Calculated properties

ordered La3GeSe0.5S1.5 (space group C2/m); r²SCAN+rVV10; reflectance (450 nm) 28 %; reflectance (550 nm) 27 %; reflectance (633 nm) 31 %; reflectance (650 nm) 31 %
CoPt3 (space group I4/mmm); DFT (r2SCAN); net magnetic moment 0.8 μB/atom; vs experiment: Co0.25Pt0.75 (Pm-3m): saturation moment per atom = 0.61 μB
Ga4TiO8 (space group C2/m), (71-1) surface, ending in Ga4TiO8 over Ga4TiO8; DFT (r2SCAN); filled surface states above valence top 0.78 eV; tensile surface stress averaged over directions -1.2 N/m
Ag2SiTe3 (space group Imm2); hybrid DFT (HSE06) (remark: doubtful: it includes the strain energy of another functional's geometry); formation energy -0.1 eV/atom
NbMo2Al (space group P4/mmm); DFT (r2SCAN); volume 16 Å³/atom
Ag2HgSnS3Se (space group Cm), uniaxial [010] strain of -2%; BEEF-vdW; lowest optical phonon at the zone centre (negative if imaginary) 21.19 cm⁻¹
BaYAgSe3 (space group Cmcm), Zr on Y's site; r²SCAN+rVV10 with HSE06 band edges (remark: further charges may be stable); emission width at 300 K (hole capture at charge 0) 0.32 eV
YZrGa (space group P4/nmm); DFT (r2SCAN); wavelength (dip in reflectance) 440 nm; reflectance (dip in reflectance) 45 %
Pna21 ZnSiN2(010) on Fd-3m C(100); r²SCAN+rVV10; work of separation 4.62 J/m²; shortest distance across 1.51 Å; interface dipole -1.68 eV
C6H7N3O3 (space group P212121); r²SCAN+rVV10; nearest neighbours (C–H) 1.08 Å; nearest neighbours (N–N) 1.13 Å; nearest neighbours (C–O) 1.41 Å
RbLiSrCl4 (space group P21/m); r²SCAN+rVV10; formation energy -2.5 eV/atom
Ca4CrV3O12 (space group R-3); r²SCAN+U; largest atomic moment 2.63 μB; magnetisation 0.23 T; size of the spin polarisation at Fermi level 100 %; lead of parallel spins over the best other order 4 meV per magnetic atom
CaMg2Ni9 (space group R-3m); r²SCAN+DMFT at 600 K with a fixed double counting, paramagnetic; paramagnet's gap by DMFT 0.0 eV; instantaneous local moment by DMFT 0.968 μB; lasting local moment by DMFT 0.17 μB
Ag2SnSe2S (space group Cmc21), Sb_Sn; r²SCAN+rVV10 with HSE06 band edges (remark: further charges may be stable); transition level above valence band (+1/-1) 0.30 eV; transition level below conduction band (+1/-1) 0.51 eV
La5LuSi12N22 (space group P4nc); an estimate of Ce³⁺'s light (r²SCAN+U ΔSCF and a learned potential's force constants, scaled to measurement); estimated energy of Ce³⁺'s 5d-4f emission 2.41 eV
CaCu9Ge4 (space group I4/mcm); DFT (r2SCAN); electrons per atom (filled shells, Cu 3d) 9.7; band centre from the Fermi level (filled shells, Cu 3d) -3.54 eV; electrons per atom (filled shells, Ge 4s) 1.6; band centre from the Fermi level (filled shells, Ge 4s) -9.29 eV; electrons per atom (filled shells, Ge 4p) 3.5; band centre from the Fermi level (filled shells, Ge 4p) -4.01 eV
RuZn8 (space group I4/mmm); DFT (r2SCAN); bulk modulus 117 GPa
amorphous ZrTiSrSiOx (Zr:Ti:Sr:Si = 29:28:23:20); r²SCAN+rVV10 (remark: a learned potential made the glass; this method failed its lab check; its conductivities tend to be low); Allen-Feldman thermal conductivity (100 K) 0.409 W/(m K); Allen-Feldman thermal conductivity (150 K) 0.556 W/(m K); Allen-Feldman thermal conductivity (200 K) 0.661 W/(m K); Allen-Feldman thermal conductivity (250 K) 0.735 W/(m K); Allen-Feldman thermal conductivity (400 K) 0.858 W/(m K); Allen-Feldman thermal conductivity (500 K) 0.897 W/(m K)
Cs4RbPu3O12 (space group I4/mmm); r²SCAN+U; electrons per atom (filled shells, Cs 5p) 5.9; band centre from the valence band top (filled shells, Cs 5p) -6.74 eV; electrons per atom (filled shells, Rb 4p) 5.9; band centre from the valence band top (filled shells, Rb 4p) -9.55 eV; electrons per atom (filled shells, Pu 6d) 1.6; band centre from the valence band top (filled shells, Pu 6d) -3.54 eV
CsNaNpCl6 (space group P-31c); r²SCAN+rVV10; electron density of states mass 22 m_e; effective density of conduction states at 300 K 2.6e+21 per cm³; distance to the next conduction band of its spin 0.00 eV; distance to the conduction bottom of the other spin 0.47 eV; hole density of states mass 26 m_e; effective density of valence states at 300 K 3.2e+21 per cm³
BaWO4 (space group P21/c), (001) surface, ending in O over 2 O, from the bulk band edges; hybrid DFT (HSE06); surface electron affinity 1.5 eV
Hf2Nb2CN2 (space group Imm2); r²SCAN+SOC; formation energy -1.2 eV/atom
Ag2CdSnSe4 (space group Ama2); PET-OMat-S (machine-learned potential); volume 29 Å³/atom
cubic C(111)/monoclinic Ga2O3(100) interface; r²SCAN+rVV10; shortest distance across 1.42 Å